Ni12Y2P7 (space group P-6) by r²SCAN+rVV10 → volume 12.1 Å³ per atom
YMnInBr6 (space group P-31c) by r²SCAN+U+rVV10 → volume 33.5 Å³ per atom
CdHg2MnS4 (space group Cm) by MACE-MPA-0 (machine-learned potential) (remark: not the ground state) → volume 25.5 Å³ per atom
Cr3RbSe3 (space group P63/m) by DFT (r2SCAN) → volume 24.4 Å³ per atom
Ba4Fe4O11 (space group P1) by r²SCAN+U → volume 13.9 Å³ per atom
Cu2Sb-type AlMnGe by DFT (r2SCAN) → volume 14.8 Å³ per atom; vs lab value: volume 15.15 Å³/atom (diffraction)
Mg2ThO4 (space group P4/nmm) by r²SCAN+U → volume 12.2 Å³ per atom
CaPbO2 (space group Pnma), pressure: 8 GPa by vdW-DF3-opt2 → volume 15.3 Å³ per atom
TiNiNa2O4 (space group Pbcm) by r²SCAN+U → volume 10.5 Å³ per atom
Sc5TiB8O2 (space group P2/m) by DFT (r2SCAN) → volume 10.0 Å³ per atom
LaSc3Co (space group Pm-3m) by DFT (r2SCAN) → volume 24.6 Å³ per atom
Ti2Mg2SrO7 (space group Imm2) by DFT (r2SCAN) → volume 11.1 Å³ per atom
MgRbH2Cl (space group P4/mmm) by DFT (PBEsol) → volume 18.3 Å³ per atom
ordered MnIn0.5Al0.5 (space group P4/mmm) by PET-OMat-S (machine-learned potential) → volume 15.1 Å³ per atom
SnTi3O8 (space group P2), [100] axis strained uniaxially by +0.75% by DFT (r2SCAN) → volume 10.7 Å³ per atom
C12H12S4 (space group P21/c) by HSE06+D3(BJ) → volume 10.1 Å³ per atom; vs lab value: volume 10.66 Å³/atom (296 K, diffraction)
C9H25NOPbSi2 (space group P-1) by r²SCAN+rVV10 → volume 9.7 Å³ per atom
PdCuSr2O4 (space group P4/mmm) by r²SCAN+U → volume 13.6 Å³ per atom
Fe9LaSi4 (space group I4/mcm) by DFT (r2SCAN) → volume 13.5 Å³ per atom
Nb2Ba4O9 (space group P63/m) by DFT (r2SCAN) → volume 17.7 Å³ per atom
Tl3NpSb2Se6 (space group C2/m) by r²SCAN+rVV10 → volume 28.9 Å³ per atom
Ba2SrAs2 (space group P-3m1), -1.5% biaxial strain in the (0001) plane by DFT (PBEsol) → volume 34.5 Å³ per atom
ordered Mg0.5Zn0.5O (space group I41/amd), -1.5% (001) biaxial strain by rigid-ion Morse (force field) → volume 9.1 Å³ per atom
Cu2Pd2As (space group C2/c) by DFT (r2SCAN) → volume 13.9 Å³ per atom